First-principles data

* YMg3Co (space group P21/m): r2SCAN meta-GGA resistivity times mean free path along worst axis 37.0 ×10⁻¹⁶ Ω m²
* Fr2CoSe2 (space group Ibam): r²SCAN+rVV10 shifted to the HSE06 gap refractive index at long wavelengths 2.09, electronic permittivity 4.36, refractive index at 589 nm 2.20, birefringence at long wavelengths 0.153, birefringence at 589 nm 0.218, Abbe number 11
* CoC2N4H2 (cobalt(II) hydrogencyanamide) (space group Pnnm): r²SCAN and HSE06 strongest infrared line 2247 cm-1, strongest infrared line's intensity 1399 km/mol, total infrared intensity 4504 km/mol, highest polar longitudinal frequency 3459 cm-1
* InPu2F8 (space group Cm): r²SCAN+U magnetisation 0.60 T, spin polarisation at Fermi level 100 %
* CsV3O8 (caesium trivanadate) (space group P21/m), calculated at 300 K: r2SCAN meta-GGA frequency below which heat is carried in 100 nm grains (50%) 56 cm-1, frequency below which heat is carried in 100 nm grains (90%) 359 cm-1
* KIn5Te6 (space group P-3m1), spin-orbit: if heavy: the bands' velocities (r²SCAN, with PBEsol's spin-orbit correction) plasma energy in r2SCAN, with any correction for spin-orbit coupling 3.75 eV
* MgSeO3 (space group Pnma): HSE06 hybrid DFT calculated least direct gap 6.40 eV, calculated band gap with spin-orbit coupling 6.24 eV
* La3Zn2Si4 (space group C2/m): r2SCAN meta-GGA field gradient Vzz (Zn) 2.41 ×10²¹ V/m², field gradient's asymmetry (Zn) 0.43, quadrupole coupling size (Zn) 7.10 MHz, highest NQR line (Zn) 2.06 MHz
* Ti3CoZn2 (space group P4/mmm): r2SCAN meta-GGA formation energy -0.28 eV/atom
* Mn7F18 (space group P-1): HSE06 hybrid DFT calculated band gap 0.60 eV
* Sr15Be(O2)16 (space group Cm), (001) face: r2SCAN meta-GGA surface energy 0.65 J/m2
* alpha-tin(II) oxide, substitutional fluorine impurity at the oxygen site next to a substitutional sodium impurity at the tin site: HSE06 hybrid DFT binding energy (positive if they attract) (F_O(+1) + Na_Sn(-1) → F_O–Na_Sn(0)) 0.54 eV
* HfPdAg (space group Cmcm): r2SCAN meta-GGA unscreened plasma energy of free electrons 4.44 eV, least unscreened plasma energy over polarisations 3.98 eV, lowest plasmon 11.33 eV, sunlight absorbed by an opaque piece 53 %, daylight through a 10 nm film 27 %, width of hyperbolic range 0.00 eV
* La2SnS5 (space group Pbam), substitutional fluorine impurity at the sulfur site, crystallographic site 2d, (x, y, z) = (0, 0.5, 0.5): r²SCAN with HSE06 band edges transition level above valence band (+1/0) 0.59 eV, transition level below conduction band (+1/0) 0.01 eV
* Ag2HgI4 (silver mercuric iodide) (space group I-4): r²SCAN+rVV10 bulk over shear modulus 3.66, longitudinal sound speed 2.12 km/s, transverse sound speed 0.95 km/s, mean sound speed 1.07 km/s, Debye temperature 96 K, minimum lattice thermal conductivity 0.20 W/(m K); vs measured: Debye temperature 82 K (from elastic constants, longitudinal and transverse sound velocities)
* Cs4Mg3H10 (space group Cmce): r2SCAN meta-GGA rms displacement at 298 K (Cs, a) 0.134 Å, rms displacement at 298 K (Cs, b) 0.142 Å, rms displacement at 298 K (Cs, c) 0.154 Å, rms displacement at 298 K (Mg, a) 0.120 Å, rms displacement at 298 K (Mg, b) 0.117 Å, rms displacement at 298 K (Mg, c) 0.112 Å